Formula & Symmetry & System & experiment & Theory & Result \\
\hline
FeV$_{2}$Se$_{4}$ & C2/m & - & - & r2SCAN+rVV10 & ΔH$_{f}$ -0.81 eV/atom \\
AlB$_{2}$N$_{3}$ & Cm & - & - & DFT-PBE & frequency of the lowest Γ-point optical mode (negative values denote imaginary frequencies) 158.0 1/cm; mean high-frequency relative permittivity 4.822 \\
Bi$_{4}$S$_{3}$Te$_{3}$ & - & atomically thin sheet, +3% in-plane uniaxial strain perpendicular to the shortest lattice vector, other dimensions fixed & - & DFT (LDA) & directional harmonic mean hole mass ⟨1/m$_{h}$*⟩⁻¹ 0.566 mₑ \\
CoZr4N4 & P3m1 & - & - & DFT-r2SCAN & mass per unit volume 7.10 g/cm^3; cohesive energy (E$_{coh}$) 6.64 eV/atom; D(E$_{F}$) 0.43 per eV per atom \\
Hf$_{3}$C$_{2}$N & I4/mmm & - & - & DFT-PBEsol & a-axis length 3.230 Å; c-axis length 13.71 Å; mass per unit volume 13.31 g/cm^3; mean distance to the closest neighbouring atom 2.275 Å; minimum distance between any two atoms 2.265 Å \\
TaWCo$_{6}$ & P$\bar{6}$m2 & - & - & DFT-PBEsol & electrical resistivity at 300 K 14.8 uOhm cm \\
Y2O2Te & I4/mmm & - & - & DD-r2SCANH with spin-orbit coupling & theoretical energy gap 2.15 eV \\
NiPtO3 & Cmmm & - & - & r2SCAN+U & atomic volume 10.5 A^3/atom \\
K$_{5}$AuAs$_{2}$ & P6$_{3}$/mmc & - & - & r2SCAN+rVV10 & mass per unit volume 3.36 g/cm^3; decomposition energy (negative if stable) -15 meV per atom; cohesive energy (E$_{coh}$) 2.37 eV/atom \\
GaAl$_{2}$NP$_{2}$ & P3m1 & -1.5% biaxial strain parallel to (0001) & - & PET-MAD-S 1.6 (machine-learned potential) & E$_{strained}$ − E$_{unstrained}$ 4.953 meV per atom; mean in-plane normal stress in the tension-positive convention -3.238 GPa \\
In$_{5}$GaSe$_{4}$S$_{2}$ & Cm & atomically thin sheet, layer count 2 & - & PET-OMat-S+D3(BJ) (machine-learned potential) & energy of cleavage 0.31 J/m2 \\
B3 AlAs & - & pressure: 2 GPa & AlAs (F-43m) at ambient pressure: volume 22.67 Å³/atom (diffraction) & MACE-MPA-0 (machine-learned potential) & atomic volume 22.9 A^3/atom \\